Computed values

Crystal  Space group  System  Method  Remark  Magnetic moment [μB/atom]  observed
Cr2Eu5O12  C2/m, no. 12  -  r2SCAN  -  1.74  -
FeMnSiV  Pmm2, no. 25  superlattice, 2/2 stacking  rMS-RPBEl  -  1.03  -
EuFLiTe  P4/nmm, no. 129  -  PBEsol  -  1.75  -
half-Heusler MnNiSb  F-43m, no. 216  -  r2SCAN  -  1.35  saturation moment per atom = 1.3 μB (half-Heusler, approximate value)
ordered GeSe0.5S0.5  P2_1/m, no. 11  -  r2SCAN  -  0.00  -
CrZr3S6  R-3  -  r2SCAN  -  0.00  -
Al5Cr2V2  Immm, no. 71  -  optPBE-vdW  -  0.19  -
F7FeMnNa2  Imma, no. 74  -  r2SCAN+U  -  0.00  -
BaNiSe2  P4/nmm, no. 129  -  r2SCAN  -  0.00  -
Ag8Fe  I4/mmm, no. 139  -  PBEsol  not the ground state  0.33  -
Mn2Ni9Sn  P-3m1, no. 164  -  PBEsol  -  0.78  -
Fe2Ni5Pt2  C2/m, no. 12  -  r2SCAN-L  -  1.08  -
Co2PtTi3  P4/mmm, no. 123  -  r2SCAN  -  0.28  -
VNi2Pt  I-4m2  -  r2SCAN  -  0.00  -
AsNdO3  P2_1/m, no. 11  -  r2SCAN+rVV10  4f moments left out  0.00  -
CoMn2Sn  F-43m, no. 216  under biaxial strain of +2% in the (111) plane, other dimensions fixed  SCAN  doubtful: the run may have ended in a false, metastable or unconverged electronic or spin state  2.25  unstrained CoMn2Sn (F-43m): saturation moment per atom = 0.745 μB (polycrystal, 5 K, SQUID)
CrO6S  P4/mmm, no. 123  -  LAK  -  0.27  -
AuCaO6Se2  C2/c, no. 15  -  r2SCAN  -  0.00  -
Bi4Te2S  R-3m  -  r2SCAN+D4  -  0.00  -
T2-B2SiTa5  I4/mcm, no. 140  -  r2SCAN  -  0.00  -
ClGdH  R-3m, no. 166  -  r2SCAN+rVV10  -  0.00  -
Mn2Ge  Pnma  -  r2SCAN  -  0.00  -
AgBi2RbSn  P-3m1, no. 164  -  r2SCAN  -  0.00  -
C2CoPu  Amm2, no. 38  -  r2SCAN  -  0.00  -